Calculated properties

Task: estimate the revTPSS result for Zn2Sb2O7 in C2/m, no. 12 (under uniaxial strain of +2.4% in the [001] direction).
Answer: computed band-gap energy 1.85 eV

Q: What does SCAN give for C40 TaSi2?
A: The computed band-gap energy is 0.00 eV.
Experiment gives it a band gap of 0 eV (a metal, no gap).

Task: estimate the LDA result for InTeS2 in R-3m, no. 166.
Answer: computed band-gap energy 0.00 eV

Q: What does r2SCAN give for Er2Zn(SO4)2(TeO3)2 in P-1, no. 2 (remark: 4f levels left out)?
A: The computed band-gap energy is 4.59 eV.

Q: What does HSE06 give for Eu6PoO12 in R-3?
A: The computed band-gap energy is 2.25 eV.

Q: What does HSE06 give for AlSiO2N in Cc, no. 9?
A: The computed band-gap energy is 5.66 eV.

Q: What does r²SCANh give for rhombohedral Al4C3?
A: The computed band-gap energy is 2.26 eV.
Experiment gives it a band gap of 2.3 eV (single crystal, optical absorption).

Q: What does r2SCAN give for AlGe3N5 in C2/m?
A: The computed band-gap energy is 2.66 eV.

Task: estimate the TM result for HfTiRuNi in P4mm, no. 99.
Answer: computed band-gap energy 0.00 eV

Task: estimate the r2SCAN result for AgZn2GaSe4 in I-42m.
Answer: computed band-gap energy 1.25 eV

Q: What does HSE06 give for B25C6N25 in P-6m2, no. 187?
A: The computed band-gap energy is 0.00 eV.

Q: What does HSE06 give for LiRhSi2O6 in R3, no. 146?
A: The computed band-gap energy is 4.57 eV.